Simulation summary

When wurtzite aluminium antimonide (space group P6₃mc) is calculated with TPSS, the volume is 29.9 Å³/atom. When AlSb (F-43m) is measured, the volume is 28.86 Å³/atom (diffraction).
We ran LDA on NaHg₂ (space group Fd3̄m) and found that its volume is 23.7 Å³/atom. Measurements on NaHg2 (P6/mmm) find a volume of 23.58 Å³/atom (diffraction).
We ran PBEsol on NbMoCo₆ (space group P6̄m2) and found that its volume is 11.3 Å³/atom.
We ran PET-OMat-S (machine-learned potential) on KZnAs (space group P63/mmc) (+0.5% uniaxial strain along [0001]) and found that its volume is 27.5 Å³/atom. Experimentally, unstrained KZnAs (P63/mmc) has a volume of 26.43 Å³/atom (diffraction).
We ran PET-OMAD-S (machine-learned potential) on Ti2AlN (space group P63/mmc) (+2.4% biaxial strain in the (0001) plane) and found that its volume is 13.3 Å³/atom.
When Th3N4 (space group R-3m) is calculated with HSE06, the volume is 16.8 Å³/atom. As measured, it has a volume of 16.94 Å³/atom (diffraction).
When TmPt₂Sn (space group P6₃/mmc) is calculated with PBE, the volume is 20.1 Å³/atom.
We ran PBE on B₂SbP (space group P4̄m2) and found that its volume is 14.8 Å³/atom.
When Ta₄Fe₅Si₃ (space group Amm2) is calculated with PBE, the volume is 13.2 Å³/atom.
We ran r2SCAN on BaSn₃ (space group P6₃/mmc) and found that its volume is 32.3 Å³/atom. In experiments on it, the volume is 30.93 Å³/atom (120 K, diffraction).
When Ba₃SiS (space group Pm3̄m) is calculated with r²SCAN+rVV10, the volume is 41.2 Å³/atom.
We ran r2SCAN on rhombohedral potassium iodate and found that its volume is 17.9 Å³/atom. Measurements on KIO3 (P1) find a volume of 17.78 Å³/atom (diffraction).
We ran r2SCAN on NaAuH₂ (space group R3̄m) and found that its volume is 14.4 Å³/atom.
We ran r2SCAN on CaPt(CN)₂ (space group P2₁/m) and found that its volume is 17.2 Å³/atom.
When Cu₄IBr₃ (space group P4̄3m) is calculated with PBEsol, the volume is 22.9 Å³/atom.
We ran PBEsol on NbTa₂C₃ (space group I4/mmm) and found that its volume is 11.0 Å³/atom.
When sodium tetrachloroiodate (space group I4/mcm) is calculated with r2SCAN, the volume is 28.0 Å³/atom.
When tetragonal potassium hexachlororhenate(IV) (space group P4/mnc) is calculated with r²SCAN+rVV10, the volume is 25.6 Å³/atom. In the lab, K2ReCl6 (Fm-3m) shows a volume of 26.64 Å³/atom (diffraction).
When zirconium titanate (space group I4̄m2) ((001) in-plane biaxial strain of +2%) is calculated with rigid-ion Morse (force field), the volume is 13.2 Å³/atom.
When Pd₃AgCd₄ (space group P4/mmm) (NSP calculation) is calculated with r2SCAN, the volume is 17.4 Å³/atom.
When gallia (space group Pnma) is calculated with r²SCAN+U, the volume is 9.6 Å³/atom. In the lab, Ga2O3 (C2/m) shows a volume of 10.44 Å³/atom (273 K, diffraction).
We ran MEAM (force field) on wurtzite AlN (space group P63mc) (at 10 GPa) and found that its volume is 10.0 Å³/atom. In experiments on AlN (P63mc) at ambient pressure, the volume is 10.43 Å³/atom (diffraction).
We ran r²SCAN+D4 on S2Br2 (space group I-4) and found that its volume is 34.8 Å³/atom. In experiments on S2Br2 (Aea2), the volume is 30.02 Å³/atom (diffraction).
We ran PBEsol on β-Li3N (space group P63/mmc) (-1.5% uniaxial strain along [1-100]) and found that its volume is 8.4 Å³/atom. Experiment gives unstrained Li3N (P6/mmm) a volume of 11.36 Å³/atom (diffraction).